DFT results

Q: What does DFT-r2SCAN give for IrBa2O4 (I4/mmm, No. 139) (remark: without LO-TO splitting)?
A: The maximum zone-center phonon frequency (no LO-TO splitting) is 551 cm^-1.

Q: What does DFT-r2SCAN give for CdTl2P2O7 (C2/c, No. 15)?
A: The EFG V_zz (Tl) is -7.35 ×10²¹ V/m², the EFG asymmetry (Tl) is 0.51, the EFG V_zz (Cd) is 5.91 ×10²¹ V/m², the EFG asymmetry (Cd) is 0.49, the EFG V_zz (P) is 6.13 ×10²¹ V/m² and the EFG asymmetry (P) is 0.14.

Task: estimate the r2SCAN+rVV10 result for R-3m Bi2Te2Se(0001) on R-3c Al2O3(0001).
Answer: work of separation 0.412 J/m², shortest distance across the interface 3.01 Å and interface dipole potential step ΔV -0.612 eV

Task: estimate the DFT-PBEsol result for Ni4PdFe(100) surface (C2/m, No. 12) (3.8 Å film).
Answer: calculated VBM–CBM gap 0.00 eV

Task: estimate the DFT-HSE06 result for Rh3Fe4Zn4SbO16 (C2/m, No. 12).
Answer: calculated VBM–CBM gap 1.12 eV

Q: What does PBE0 give for ZrLa2S5 (Pnma, No. 62)?
A: The calculated VBM–CBM gap is 2.54 eV.

Experiment gives AgAlSe2 (I-42d) a band gap of 2.55 eV.
Q: What does GW (G₀W₀@HSE06) give for AgAlSe2 (silver aluminum selenide) (P4_2/m, No. 84)?
A: The calculated VBM–CBM gap is 4.18 eV.

Task: estimate the r2SCAN+rVV10 with HSE06 band edges result for As on Te's site in InTe (R3m) (site 3a at 0 0 0.49, in the growth that favours it most).
Answer: formation energy in the 0 charge state with the Fermi level at the valence band maximum 0.84 eV and formation energy in the -1 charge state with the Fermi level at the valence band maximum 0.87 eV